{"compound": "boron thiophosphate", "space_group": "I-4", "experimental value": "BPS4 (I222): volume = 22.15 Å³/atom (diffraction)", "method": "BLYP", "volume [Å³ per atom]": 21.3}
{"compound": "antifluorite lithium oxide", "system": "-2% biaxial strain in the (001) plane", "method": "PBE+D3", "strain energy [meV/atom]": 4.613, "mean in-plane stress (negative in compression) [GPa]": -4.811}
{"compound": "copper scandium sulfide (Cu3ScS3)", "space_group": "P-31m", "method": "HSE06 hybrid DFT", "volume [Å³ per atom]": 16.5}
{"compound": "LiZrSiAs", "space_group": "P4/nmm", "method": "r2SCAN meta-GGA", "net magnetization [Bohr magnetons per atom]": 0.00}
{"compound": "δ-titanium hydride", "method": "GGA-PBEsol", "average DOS within approximately ±0.2 eV of the Fermi level [states/eV per atom]": 0.561, "average Fermi velocity [10⁵ m/s]": 1.952, "isotropically averaged Drude plasma energy [eV]": 2.948, "direction-averaged ρλ [10⁻¹⁶ Ω m²]": 10.69}
{"compound": "lithium bismuth sulfide (LiBiS2)", "space_group": "P4/nmm", "method": "r2SCAN+rVV10", "CBM effective mass [mₑ]": 0.19}
{"compound": "intermetallic BaSrSn", "space_group": "Pnma", "method": "HSE06 hybrid DFT", "volume [Å³ per atom]": 41.6}
{"compound": "MgZnSSe", "space_group": "P3m1", "system": "+1% biaxial strain in the (0001) plane", "method": "r2SCAN meta-GGA", "strain energy [meV/atom]": 1.455, "mean in-plane stress (negative in compression) [GPa]": 1.074}
{"compound": "lead diselenide", "space_group": "I4/mcm", "method": "r2SCAN+rVV10", "mass density [g cm⁻³]": 7.56, "decomposition energy (negative if stable) [meV/atom]": 31, "E_coh [eV atom⁻¹]": 3.25}
{"compound": "intermetallic TiMo", "space_group": "Pm-3m", "method": "DFT-LDA", "volume [Å³ per atom]": 14.9}
{"compound": "KSnGeH", "space_group": "R3m", "method": "r2SCAN meta-GGA", "volume [Å³ per atom]": 26.0}
{"compound": "lithium aluminate", "space_group": "Cccm", "method": "r2SCAN meta-GGA", "elastic shear modulus [GPa]": 136.7, "Young's modulus E [GPa]": 324}
{"compound": "Li2Be3GeN4", "space_group": "C2/m", "method": "r2SCAN meta-GGA", "mass density [g cm⁻³]": 3.25, "E_coh [eV atom⁻¹]": 4.66}
{"compound": "Tl2CdSnTe4", "space_group": "I-42m", "method": "r2SCAN+rVV10", "lowest zone-center optical phonon frequency [cm^-1]": 25, "frequency of the highest optical mode at the Γ point (LO–TO splitting included) [cm^-1]": 194}
{"compound": "wurtzite silicon carbide", "system": "+3% biaxial strain in the (10-10) plane", "experimental value": "unstrained SiC (P63mc): volume = 10.34 Å³/atom (diffraction)", "method": "GFN1-xTB (tight binding)", "volume [Å³ per atom]": 11.8}
{"compound": "manganese oxide (Mn7O8)", "space_group": "Fm-3m", "method": "r2SCAN+rVV10", "largest atomic magnetic moment [Bohr magnetons]": 4.15, "magnetisation μ0M [T]": 0.21, "E(lowest non-FM order) − E(FM) [meV per magnetic atom]": -99}
{"compound": "ZnTe (dopant: As, doping density: 10^17.1/cm³, growth: 700 °C at anion share 0.5)", "method": "HSE (33% exact exchange) defect energies in mass action", "remark": "in holes, at the solubility limit", "log10 of the doping limit in cm⁻³": 18.57}
{"compound": "cristobalite-type boron arsenate", "space_group": "I-4", "experimental value": "bulk modulus = 49 GPa (powder, high-pressure X-ray diffraction)", "method": "r2SCAN+rVV10", "bulk modulus B [GPa]": 59}
{"compound": "K2MnN2H2", "space_group": "Ibam", "method": "r2SCAN meta-GGA", "volume [Å³ per atom]": 14.4}
{"compound": "MnNb2O6", "space_group": "P-31m", "method": "r2SCAN+U", "theoretical E_gap [eV]": 2.67}
{"compound": "hcp rhenium", "space_group": "P6_3/mmc", "system": "at 2.5 GPa", "method": "r2SCAN meta-GGA", "ρλ along the c-axis [10⁻¹⁶ Ω m²]": 4.551}
{"compound": "Mg2MnAs2", "space_group": "P-3m1", "method": "r2SCAN meta-GGA", "mass density [g cm⁻³]": 4.06, "E_coh [eV atom⁻¹]": 3.04}
{"compound": "calcium palladium hydride (Ca2PdH4)", "space_group": "I4/mmm", "method": "r2SCAN meta-GGA", "ΔHf [eV atom⁻¹]": -0.61}
{"compound": "K3SbO3", "space_group": "R3m", "method": "r2SCAN+rVV10", "net magnetization [Bohr magnetons per atom]": 0.00}
{"compound": "ScTaO4", "space_group": "Cmmm", "method": "GGA-PBEsol", "orientationally averaged electronic relative permittivity εr,∞": 5.355, "direction-averaged n(0)": 2.314}
{"compound": "iron(II) oxide", "space_group": "C2/c", "method": "r2SCAN+U", "theoretical minimum direct band gap [eV]": 1.69}
{"compound": "sodium calcium silver carbide (NaCaAgC4)", "space_group": "R3m", "method": "r2SCAN meta-GGA", "mass density [g cm⁻³]": 2.39, "decomposition energy (negative if stable) [meV/atom]": 379, "E_coh [eV atom⁻¹]": 4.95}
{"compound": "silver iron fluoride (AgFeF3)", "space_group": "Cmmm", "method": "r2SCAN+U", "mass density [g cm⁻³]": 5.51, "decomposition energy (negative if stable) [meV/atom]": 181, "DOS(EF) [per eV per atom]": 0.23}
{"compound": "thulium oxyiodide", "space_group": "P4/nmm", "method": "vdW-DF-cx", "remark": "4f moments left out", "net magnetization [Bohr magnetons per atom]": 0.00}
{"compound": "potassium lutetium fluoride (KLu2F7)", "space_group": "Cmmm", "method": "HSE06 hybrid DFT", "theoretical minimum direct band gap [eV]": 8.64}
{"compound": "barium manganese technetium oxide (Ba3MnTc2O9)", "space_group": "R-3m", "method": "r2SCAN+U", "mass density [g cm⁻³]": 6.44, "decomposition energy (negative if stable) [meV/atom]": 3}
{"compound": "calcium indate", "space_group": "R-3m", "method": "r2SCAN meta-GGA", "net magnetization [Bohr magnetons per atom]": 0.00}